DFT results

According to PBEsol+DMFT, Ta₃Cu intermetallic (Pm3̄n) has a largest lasting moment of a d shell in the paramagnet of 0.010 μB, a largest instantaneous moment of a d shell of 0.506 μB and a mass enhancement of the quasiparticles of 1.002. At the r²SCAN+U level, SrNp4O12 (C2/m) shows a nearest neighbours (Np–O) of 1.91 Å and a nearest neighbours (Sr–O) of 2.59 Å. At the HISS level, ZrTiB4 (P6/mmm) (2 + 2 superlattice) shows a volume of 9.2 Å³/atom. At the r²SCAN level, the (100) surface of ZrCo₂P₂ (zirconium cobalt phosphide) (I4/mmm) (5.5 Å film) shows a net magnetic moment of 0.13 μB/atom. According to r²SCAN+rVV10, I4/mmm MoSi2(001) on Cmcm CaPtO3(011) (remark: this method failed a lab check: work of separation) has a work of separation of 4.52 J/m². At the r²SCAN+rVV10 level, SnZrPo (P4/nmm) shows a mean Bader basin volume (Zr) of 16.5 Å³, a mean Bader basin volume (Sn) of 25.8 Å³ and a mean Bader basin volume (Po) of 34.2 Å³. According to HSE06, Ca₂Ag₂F₇ (calcium silver fluoride) (C2/m) has a sizes of the largest moments within atomic spheres (Ag) of 0.29 μB and a sizes of the largest moments within atomic spheres (F) of 0.21 μB. At the r²SCAN level, FeNiRh intermetallic (I4mm) shows a states at the Fermi level per eV per atom of its element (Fe 3d) of 0.44, a states at the Fermi level per eV per atom of its element (Ni 3d) of 1.57 and a states at the Fermi level per eV per atom of its element (Rh 4d) of 0.71. According to r²SCAN+rVV10, F-43m CuCl(110) on P42/mnm CoF2(100) has a work of separation of 0.22 J/m², a shortest distance across of 2.32 Å and an interface dipole of -0.22 eV. At the r²SCAN level, the Mn_Si defect (site 1 of 3) in Fe₁₁Si₅ (iron silicide) (Pm3̄m) (1 in 10) shows a density of states within about 0.4 eV of the Fermi level of 0.744 states/eV per atom, a spin polarisation near the Fermi level of -14.63 %, a net spin moment of the cell of 37.15 μB and a largest spin moment on one atom of 2.694 μB. According to r²SCAN with HSE06 band edges, F on O's site in Rb2WO4 (C2/m) (site 4i at 0.41 0 0.65) has a zero phonon line (hole capture at charge 0) of 3.93 eV, a relaxation energy (hole capture at charge 0) of 1.66 eV, a mean phonon energy (hole capture at charge 0) of 46 meV, a lower bound on the Huang Rhys factor (hole capture at charge 0) of 36.1 and an emission peak if radiative (hole capture at charge 0) of 2.27 eV. At the r²SCAN+rVV10 shifted to the HSE06 gap level, RbS2 (I-42d) shows a refractive index at long wavelengths of 1.93, an electronic permittivity of 3.72, a refractive index at 589 nm of 2.01, a birefringence at long wavelengths of 0.186, a birefringence at 589 nm of 0.227 and a Abbe number of 14. According to HSE06, MgCdZn2O4 (I-4m2) (+1% biaxial strain in the (001) plane) has a computed band gap of 1.90 eV. At the r²SCAN level, YRh₄Ga₃ intermetallic (R3̄m) shows a mean Bader basin volume (Y) of 12.9 Å³, a mean Bader basin volume (Rh) of 17.8 Å³ and a mean Bader basin volume (Ga) of 12.2 Å³. At the r²SCAN+rVV10 level, Ta2CSe2 (P-3m1) (remark: metallic, and in good metals electrons carry most of the heat) shows a bulk over shear modulus of 1.40, a longitudinal sound speed of 3.74 km/s, a transverse sound speed of 2.26 km/s, a mean sound speed of 2.50 km/s, a Debye temperature of 288 K and a minimum lattice thermal conductivity of 0.69 W/(m K). According to r²SCAN, YCuHfS₄ (yttrium copper hafnium sulfide) (Imma) has a formation energy of -1.68 eV/atom. At the r²SCAN and r²SCAN+rVV10 level, HgSrGeSe₄ (Ama2) (remark: signs depend on the cell's orientation) shows an ions' part of the Pockels coefficient (r33) of -1.86 pm/V, an ions' part of the Pockels coefficient (r23) of -0.14 pm/V, an ions' part of the Pockels coefficient (r13) of -0.51 pm/V, an ions' part of the Pockels coefficient (r42) of -0.06 pm/V and an ions' part of the Pockels coefficient (r51) of 1.53 pm/V. According to r²SCAN with HSE06 band edges, Li on Sr's site in SrBiO2Br (Cmcm) (in the growth that favours it most) (remark: further charges may be stable) has a formation energy with Fermi level at valence band top (charge +1) of 1.56 eV and a formation energy with Fermi level at valence band top (charge -1) of 1.97 eV. At the r²SCAN+U level, CrCl2 (Pnnm) (at 300 K) shows a lattice thermal conductivity of 2.3 W/(m K), an isotopically pure lattice thermal conductivity of 2.3 W/(m K), a lattice thermal conductivity in 100 nm grains of 1.9 W/(m K), a lattice thermal diffusivity of 1.4 mm²/s, an isochoric heat capacity of 1.64 MJ/(m³ K) and a heat capacity weighted anharmonic linewidth percent of frequency of 4.1. At the r²SCAN level, ordered BaPt₃Sn₀.₅Si₀.₅ (C2/m) shows a colour CIELAB (L*) of 78, a colour CIELAB (a*) of 0.00, a colour CIELAB (b*) of 1 and a colour CIELAB (C*) of 1. At the r²SCAN+rVV10 level, Mg₃O₂Se (P4/mmm) shows a density of 3.70 g/cm³, an energy above competing phases of 67 meV/atom and a cohesive energy of 4.75 eV/atom. At the PBEsol level, NiSe2 (Pbca) (on the lattice of PdSe2) shows a bulk modulus of 45 GPa. At the LDA level, KLiHgAs (potassium lithium mercury arsenide) (R3m) shows a computed band gap of 0.00 eV. According to r²SCAN, Sc₂Ti₂O₇ (scandium titanium oxide) (C2/m) has a density of 3.43 g/cm³ and a cohesive energy of 6.95 eV/atom. According to r²SCAN, SnNa₂TeO₆ (R3) (+1% uniaxial strain along [0001]) has a lowest optical phonon at the zone centre (negative if imaginary) of 144.3 cm⁻¹, a mean electronic relative permittivity of 3.078, a long-wavelength refractive index (mean over directions) of 1.754 and a birefringence (extraordinary less ordinary index) of -0.197. According to r²SCAN+U, Cs3AcNp2O9 (P-3m1) has an energy above hull of 45 meV/atom and a density of 7.67 g/cm³. At the r²SCAN level, Ba₃Al₃Si₂ (barium aluminum silicide) (Cmcm) shows a mean Bader basin volume (Ba) of 30.3 Å³, a mean Bader basin volume (Al) of 24.0 Å³ and a mean Bader basin volume (Si) of 38.1 Å³. According to r²SCAN, RuBaTeO₆ (P312) has a rms displacement along one axis at 0 K (Ba) of 0.039 Å, a rms displacement along one axis at 0 K (Ru) of 0.032 Å, a rms displacement along one axis at 0 K (Te) of 0.031 Å and a rms displacement along one axis at 0 K (O) of 0.058 Å. At the LAK level, ordered In₀.₅Al₀.₅Te (Cm) (remark: doubtful: it includes the strain energy of another functional's geometry) shows a formation energy of -0.42 eV/atom. At the r²SCAN level, CaPt₃Si (calcium platinum silicide) (I4mm) shows a width of hyperbolic range of 0.00 eV and a mean interband ε2 from 800 to 2500 nm of 35. When TiMnO3 (R-3) is measured, the bulk modulus is 170 GPa. According to r²SCAN+U, pyrophanite (TiMnO₃) (R3̄) has a bulk modulus of 176 GPa. According to r²SCAN, EuAl2Si2O8 (P-3c1) has a volume of 13.7 Å³/atom.